1. zinc-blende gallium antimonide (F-43m), (110) biaxial strain, ε = -0.75%: PBE+D3 average volume per atom 29.0 Å³/atom
2. rutile chromium dioxide: HSE06 site magnetic moment (max.) 1.81 μ_B, net magnetization 0.84 T, E(lowest non-FM order) − E(FM) 66 meV per magnetic atom [measured: saturation magnetisation = 0.647 T (298 K)]
3. tetragonal ThAu2Al2 (I4/mmm): PBEsol average volume per atom 20.0 Å³/atom
4. MoSSe (Imm2), sheet, 2 layers: MACE-MPA-0+D3(BJ) (machine-learned potential) energy of cleavage 0.54 J/m2
5. hexagonal Li3Hg (P6_3/mmc): PBE theoretical density 5.13 g/cm^3, energy relative to competing phases 8 meV per atom, atomisation energy per atom 1.53 eV/atom, DOS at EF 0.37 per eV per atom
6. tetragonal K3Co2F7 (I4/mmm): r2SCAN+U magnetic moment per atom 0.00 μ_B/atom
7. hexagonal KRuI3 (P6_3/mmc): r2SCAN+rVV10 magnetic moment per atom 0.00 μ_B/atom
8. monoclinic AgCdVO4 (Cm): TASK computed smallest vertical gap minus fundamental gap at the TASK level 0.24 eV
9. LaMnNiP2 (P4/nmm): r2SCAN+rVV10 average volume per atom 17.2 Å³/atom
10. monoclinic Li4Pt3O8 (C2/m): r2SCAN magnetic moment per atom 0.00 μ_B/atom
11. orthorhombic Ag5CuBi2 (Pmm2): PBEsol computed energy gap 0.00 eV
12. tetragonal Cd7Ge (P4/mmm): PBE bulk modulus B0 59 GPa
13. cubic Sc3TiN4 (Pm-3m): PBEsol theoretical density 4.663 g/cm^3, average nearest-neighbour interatomic distance 2.199 angstrom, a 4.397 angstrom, average distance from Ti to its 6 nearest neighbors 2.199 angstrom, average distance from Sc to its 6 nearest neighbors 2.199 angstrom
14. YPd2Si2 (I4/mmm): LDA average volume per atom 16.3 Å³/atom
15. rhombohedral NaMoO2 (R-3m), element: Mo: PBEsol+U+V average linear-response Hubbard U 4.26 eV, linear-response inter-site V averaged over the ligands 0.82 eV, d-state share of the valence band edge calculated with PBEsol+U+V 60 %
16. LiCr2O5 (C2/c): r2SCAN+U theoretical density 3.47 g/cm^3, energy relative to competing phases 95 meV per atom, DOS at EF 0.24 per eV per atom
17. trigonal Ca2PbI6 (P-31m): r2SCAN+rVV10 theoretical density 4.67 g/cm^3, energy relative to competing phases 41 meV per atom, atomisation energy per atom 3.24 eV/atom
18. tetragonal EuPb (P4/mmm): PBE ΔHf -0.58 eV/atom
19. cubic LiZnP (lithium zinc phosphide) (F-43m): PBEsol (remark: without LO-TO splitting) highest-frequency Γ mode without LO–TO splitting 379 1/cm [measured: highest zone-centre phonon = 363 cm⁻¹ (Raman scattering)]
20. orthorhombic Pd2CuSi (Cmcm): r2SCAN theoretical density 9.37 g/cm^3, energy relative to competing phases 80 meV per atom, atomisation energy per atom 4.62 eV/atom, DOS at EF 0.37 per eV per atom
21. TiAgAl2 (P4/mmm): r2SCAN N(E) within ~0.4 eV of EF 0.450 states/eV per atom
22. trigonal NbTiCN (P3m1): PBEsol lowest zone-center optical phonon frequency (negative if imaginary) 160.8 1/cm, ab-plane electron-phonon resistivity at room temperature 60.40 micro-ohm cm, c-axis resistivity due to electron-phonon scattering at room temperature 106.6 micro-ohm cm, electron-phonon mass enhancement parameter λ 0.932, electron mean free path (EMFP) at room temperature 1.664 nm
23. SnSi5 (I-4m2): PBEsol modulus of rigidity (Hill average) 50.33 GPa, VRH Young's modulus 125.2 GPa, elastic stiffness coefficient c11 155.5 GPa, elastic stiffness coefficient c12 33.79 GPa, elastic stiffness coefficient c13 55.46 GPa
24. willemite-II silicon nitride: r2SCAN, averaged at 300 K avg. mh* 1.46 m_0